Calculated properties

According to LAK, a neutral Ge-on-Te antisite (next to 3 Bi and 3 Ge) in a sheet of ScGeBiTe4 (28-atom cell) (remark: doubtful) has an electron work function of 6.03 eV. According to PET-MAD-S 1.6 (machine-learned potential), CuScS2 in P3m1 has an E_f of -1.53 eV atom⁻¹. According to r2SCAN, LaPd3Ga2 in P6/mmm has a crystallographic density D_x of 9.04 g/cm^3, a cohesion energy of 4.49 eV atom⁻¹ and a D(E_F) of 0.458 per eV per atom. At the r2SCAN+U level, V3Ba2Cs2F12 in P-3 shows a crystallographic density D_x of 5.02 g/cm^3. At the EAM (force field) level, delta-Ni2Al3 (uniaxial strain ε = +3% along [0001]) shows a volume per atom of 15.9 Å^3/atom. According to r2SCAN+rVV10, MoZn2O4F2 in C2 has an ε_s of 15.5. At the r2SCAN+rVV10 level, beta-GeS2 in P21/c shows a magnetization M of 0.00 Bohr magnetons per atom. As measured, Sc (P63/mmc) has a C33 of 106.2 GPa (single crystal, 300 K) and a C44 of 27.7 GPa (single crystal). At the r2SCAN level, alpha-Sc shows an elastic modulus C33 of 97.44 GPa, an elastic modulus C44 of 24.63 GPa, a direction-averaged ω_p of 3.799 eV, an intraband plasma energy for polarisation parallel to the basal plane of 3.103 eV, an intraband plasma frequency ω_p (E ∥ c) of 4.904 eV and an orientation-averaged ρλ product of 9.051 10⁻¹⁶ Ω m². In experiments on CdS (P63mc), the static permittivity is 8.9 (hexagonal, single crystal). According to PBEsol, wurtzite CdS (remark: doubtful) has an ε_s of 9.6. At the VASP (PBEsol with hybrid band edges) level, 4H-SiC, doped with 10^18 cm⁻³ Be, grown at 1900 °C with anion share 0.8 and 10^0 bar of hydrogen (remark: hydrogen from H2 or its compound with the anion, whichever gives it the lower chemical potential) shows a decimal logarithm of the compensation charge density in cm⁻³ of 16.98 and a dopant supersaturation of -0.0609 eV. According to r2SCAN, TiHfPb2O6 in Fm-3m (biaxially strained by +2% in the (001) plane, cell otherwise fixed) has a hole effective mass m_h* harmonically averaged over directions of 0.478 m0 and a half-trace of the in-plane stress tensor (compression negative) of 7.942 GPa. At the PBE level, Rh5Fe2Sc in I4/mmm shows a magnetization M of 0.00 Bohr magnetons per atom. According to r2SCAN+rVV10, Mg9Se8I2 in P-3m1 has a decomposition energy (negative if stable) of 17 meV per atom and a cohesion energy of 3.57 eV atom⁻¹. According to r2SCAN, static, by perturbation theory, LiGeBO4 in I-4 has a powder-averaged static SHG coefficient of 1.55 pm/V and a largest static nonlinear optical coefficient d for parallel polarisations of 2.12 pm/V. At the r2SCAN+rVV10 level, ScZn10Al2 in Immm shows an E_f of -0.14 eV atom⁻¹. At the PBEsol+DMFT at 600 K with a fixed double counting level, AuCo3N in Pm-3m (double counting: fixed, kelvin: 600) shows a magnetic-ion share of the DMFT DOS at the gap edge where that share is smaller (0 if gapless or if a wide band sets the gap) of 0.0 % and a mean long-time local moment on cobalt in dynamical mean-field theory of 1.0 μ_B. At the r2SCAN level, BiZn4Ba2As3 in P21/m shows an E_f of -0.74 eV atom⁻¹. According to PBEsol, LiSrCo4P4 in P4/mmm has a crystallographic density D_x of 5.41 g/cm^3 and a D(E_F) of 0.57 per eV per atom. In experiments on unstrained CoLiO2 (rhombohedral layered, R-3m), the highest zone-centre phonon is 595 cm⁻¹ (Raman spectroscopy). According to RPBE, HT-CoLiO2 (biaxially strained by +1.5% in the (0001) plane, cell otherwise fixed) (remark: without LO-TO splitting) has a highest-frequency Γ mode without LO–TO splitting of 546 cm-1. According to r2SCAN+rVV10, SnBaS2 in P21/c has an electron DOS mass of 2.36 m0, an electron effective mass in the lightest direction of 0.22 m0, an effective electron mass m_n* in the direction of largest mass of 1.70 m0, an energy of the next band above the CBM at the same k-point, relative to the CBM of 0.25 eV, a valence-band DOS effective mass of 1.67 m0 and a hole effective mass in the lightest direction of 0.62 m0. At the r2SCANh level, MgSr2H6 in Fm-3m shows a magnetization M of 0.00 Bohr magnetons per atom. At the PBE level, Hg3CdS4 in Cm (remark: doubtful: it includes the strain energy of another functional's geometry) shows an E_f of -0.26 eV atom⁻¹. According to r2SCAN, MoNi in Pm-3m (same cell size and shape as WMo) has an electronic density of states near the Fermi level (within about 0.2 eV) of 1.709 states/eV per atom, a spin polarization around the Fermi energy of -26.63 % and a highest spin moment of any atom of 0.611 μ_B. At the PBEsol with the coupling to phonons level, rock-salt ZrP shows a Sommerfeld coefficient of 3.51 mJ/(mol K²). At the GFN1-xTB (tight binding) level, Ge2Si5C5 in Cm (at 1.5 GPa) shows a theoretical bandgap energy of 0.00 eV. At the SevenNet-0 (machine-learned potential) level, TaNbO5 in Pmc21 (+3% biaxial strain in the (010) plane, other dimensions held) shows an elastic strain energy of 5.234 meV per atom and a half-trace of the in-plane stress tensor (compression negative) of 1.392 GPa. According to r2SCAN+rVV10, IrCsO4 in Ima2 has a crystallographic density D_x of 5.71 g/cm^3, a decomposition energy (negative if stable) of 116 meV per atom and a cohesion energy of 4.23 eV atom⁻¹. According to PBEsol+SOC, AlB2-type ZrB2 in P6/mmm has an electronic density of states near the Fermi level (within about 0.2 eV) of 0.098 states/eV per atom. According to r2SCAN, MoB3 in R-3m has a crystallographic density D_x of 6.29 g/cm^3, a decomposition energy (negative if stable) of 36 meV per atom and a D(E_F) of 0.27 per eV per atom. In experiments on NiAsSe (P213), the volume is 16.66 Å³/atom (diffraction). According to LDA, NiAsSe in P213 has a volume per atom of 15.7 Å^3/atom. According to PET-OMAD-S (machine-learned potential), Ti2RuCu in P4/mmm has a volume per atom of 14.1 Å^3/atom. According to PBEsol, Sn3Pb2NbCs2 in Cmcm has an αK_T (PBEsol, 300 K) of 0.63 MPa/K.